Computed values

crystal; symmetry; experiment; functional; result
Cu₃NiF₆; C2/m; -; r2SCAN+U; calculated smallest direct gap 0.92 eV
RbAgH₂Cl₄; I222; -; HSE06; "calculated smallest direct gap 5.12 eV; calculated E_gap with SO coupling 4.77 eV"
NaCuNi₂F₈; Cmmm; -; HSE06; calculated smallest direct gap 1.70 eV
NiCoPuO6; P-31c; -; r2SCAN+U; "calculated smallest direct gap 1.11 eV; calculated E_gap with SO coupling 0.87 eV"
BaCoO₃ (barium cobaltite); Cmcm; -; HSE06; calculated smallest direct gap 2.46 eV
MgInGaS₄; Imma; -; r²SCAN; calculated smallest direct gap 1.34 eV
AcNpO₄(OH)₂; P-1; -; HSE06; "calculated smallest direct gap 3.26 eV; calculated E_gap with SO coupling 2.85 eV; calculated SOC-corrected minimum direct gap 2.95 eV"
YBiHfO5; P212121; -; r2SCAN+rVV10; calculated smallest direct gap 3.87 eV
La₂NiO₃F₂; Cccm; -; HSE06; calculated smallest direct gap 4.50 eV
n = 3 Ruddlesden-Popper Ca₄Ti₃O₁₀; -; -; r²SCAN; calculated smallest direct gap 2.91 eV
CaTcF₆; R-3; -; HSE06; calculated smallest direct gap 4.54 eV
ordered CuInSe₁.₅S₀.₅; C2; CuInSe1.5S0.5 (alloy, I-42d): band gap = 1.0 eV (film, spray pyrolysis); HSE06; "calculated smallest direct gap 0.88 eV; calculated E_gap with SO coupling 0.82 eV; calculated SOC-corrected minimum direct gap 0.82 eV"
BiNbReO₆; Pna2₁; -; HSE06; "calculated smallest direct gap 2.39 eV; D_calc 8.34 g cm⁻³; decomposition energy (negative if stable) 60 meV per atom"
Ba₄Fe₄O₁₁; P1; -; HSE06; "calculated smallest direct gap 1.89 eV; calculated E_gap with SO coupling 1.84 eV"
Cs3Cu2I5; Pnma; optical gap = 4.1 eV (300 K, lowest peak of the photoluminescence excitation spectrum); rVV10; calculated smallest direct gap 2.24 eV
TlNpF5; Immm; -; HSE06; calculated smallest direct gap 4.02 eV